Crystal, Symmetry, System, Theory, Remark, Result, expt.
Ba2Cu2NiF12, P-1, at 300 K, r2SCAN+U, -, lattice thermal conductivity along the a axis 1.9 W m-1 K-1; b-axis lattice thermal conductivity 2.0 W m-1 K-1; lattice thermal conductivity along the c axis 1.6 W m-1 K-1, -
spinel CdMn2O4, -, at 300 K, r2SCAN+U, -, frequency at 50% cumulative lattice thermal conductivity for 100 nm grains 95 cm-1; frequency at 90% cumulative lattice thermal conductivity for 100 nm grains 333 cm-1, -
vanadium molybdenum selenide (VMoSe4), "P-6m2, #187", -, r2SCAN+rVV10, -, DOS effective mass md* of the conduction band 4.5 m0; effective density of states in the conduction band at room temperature 2.4e+20 cm⁻³; separation between the lowest conduction band and the next one of the same spin 1.00 eV; spin splitting between the conduction band edges 0.04 eV; hole effective mass mp* 1.3 m0; valence-band density-of-states effective mass 1.2 m0, -
Mg-Pd-Au compound MgPdAu, "P63/mmc, #194", -, DFT-r2SCAN, -, plasma energy 6.83 eV; Fermi velocity vF (rms) 9.80 ×10⁵ m/s; λ × ρ0 11.0 ×10⁻¹⁶ Ω m²; minimum plasma energy ħω_p 5.67 eV; maximum plasma frequency 7.34 eV; product of resistivity and electron mean free path along the most favourable axis 9.65 ×10⁻¹⁶ Ω m², -
cubic Mg2Ge, -, free carriers (electrons), HSE06 with spin–orbit coupling, -, Seebeck coefficient α for a doping density of 1e+18/cm³ at 900 K -80 μV/K; Seebeck coefficient α for a doping density of 1e+19/cm³ at 900 K -260 μV/K; Seebeck coefficient α for a doping density of 1e+20/cm³ at 900 K -206 μV/K; Seebeck coefficient α for a doping density of 1e+21/cm³ at 900 K -93 μV/K, -
Sc-Ru-In compound Sc5RuIn2, "Pbam, #55", -, DFT-r2SCAN, -, 3d-projected electron count per Sc site in the occupied bands 1.8; centre of gravity of the occupied Sc 3d states with respect to the Fermi energy -1.53 eV; 4d-projected electron count per Ru site in the occupied bands 7.5; centre of gravity of the occupied Ru 4d states with respect to the Fermi energy -2.14 eV; 5s-projected electron count per In site in the occupied bands 1.3; centre of gravity of the occupied In 5s states with respect to the Fermi energy -5.96 eV, -
ruthenium hafnium germanide (Ru2HfGe), "Fm-3m, #225", -, G0W0 from HSE06 with spin-orbit coupling, -, signed inversion gap at the G0W0 level (negative when bands are inverted) 0.46 eV; G0W0 class margin 0.46 eV, -
strontium calcium gallium oxide (SrCaGa4O8), "Imm2, #44", -, DFT-r2SCAN, -, calculated VBM–CBM gap 3.61 eV, -
titanium rhodium cobalt germanide (TiRhCoGe), "R3m, #160", +1.6% biaxial strain in the (0001) plane, DFT-PBEsol, doubtful, conduction-band effective mass 3.81 m0, -
Ta-Zn-Ga-Al compound Ta2ZnGa2Al3, "P-4m2, #115", -, DFT-r2SCAN, -, imaginary dielectric function ε2 (interband only) at 0.5 eV 17; imaginary dielectric function ε2 (interband only) at 0.75 eV 16; imaginary dielectric function ε2 (interband only) at 1 eV 13; imaginary dielectric function ε2 (interband only) at 1.25 eV 14; imaginary dielectric function ε2 (interband only) at 1.5 eV 17; imaginary dielectric function ε2 (interband only) at 2 eV 18, -
Gd5Po2O10Cl3, "C2/m, #12", -, DFT-r2SCAN, -, mean Bader effective charge QB of Gd 2.18 e; mean Bader effective charge QB of Po 2.29 e; mean Bader effective charge QB of O -1.31 e; mean Bader effective charge QB of Cl -0.78 e, -
CaPS3, "R-3, #148", -, HSE06+BSE, -, binding energy of the first direct exciton 0.640 eV; index of refraction at 589 nm (excitons included) 2.380, -
CoGeO3, "R32, #155", -, DFT-r2SCAN, -, modulus of rigidity (Hill average) 82.25 GPa; polycrystalline Young's modulus (Hill) 218.9 GPa; elastic stiffness c11 342.6 GPa; elastic stiffness c12 191.1 GPa; elastic stiffness c13 129.5 GPa; elastic stiffness c33 357.1 GPa, -
zinc vanadium oxide (ZnV2O6), "Amm2, #38", at 2 GPa, DFT-HSE06, -, calculated VBM–CBM gap 3.27 eV, "ZnV2O6 (C2/m) at ambient pressure: band gap 2.09 eV (powder, diffuse reflectance)"
barium copper magnesium selenide (BaCuMg2Se4), "Cmcm, #63", -, DFT-r2SCAN, -, Ba 5d contribution to N(EF) in states per eV per Ba atom 0.12; Cu 3d contribution to N(EF) in states per eV per Cu atom 0.95; Se 4p contribution to N(EF) in states per eV per Se atom 0.70, -
Pd3Ag2Zn, Cmmm, -, DFT-r2SCAN, -, ρλ figure of merit along the worst transport axis 16.4 ×10⁻¹⁶ Ω m², -